Nb5N6 (space group P63/mcm), +3% biaxial strain in the (0001) plane by AM05 → D(E) averaged from about 0.4 eV below to about 0.4 eV above E_F 0.333 states/eV per atom
rock-salt NbC (space group Fm-3m), -0.75% uniaxial strain along [001] by GGA-PBEsol → ρ_ph(300 K) in the ab plane 18.13 micro-ohm cm, e-ph resistivity at room temperature (I ∥ c) 16.38 micro-ohm cm, λ_e-ph 0.793, electron MFP at room temperature 4.191 nm [observed: unstrained NbC (Fm-3m): resistivity = 50 μΩ cm (298 K, approximate value, very pure stoichiometric carbide), resistivity = 20 μΩ cm; unstrained NbC (rock salt, Fm-3m): electron–phonon coupling constant = 0.6 (powder, by McMillan's formula, specific heat and Tc with McMillan formula)]
In2 P1 Sb1 (space group P-4m2) by LDA (VWN) → calculated band gap 0.00 eV
Cu1 Fe1 O3 (space group R-3) by r2SCAN+U → mass density 5.70 g cm⁻³, energy relative to competing phases 32 meV per atom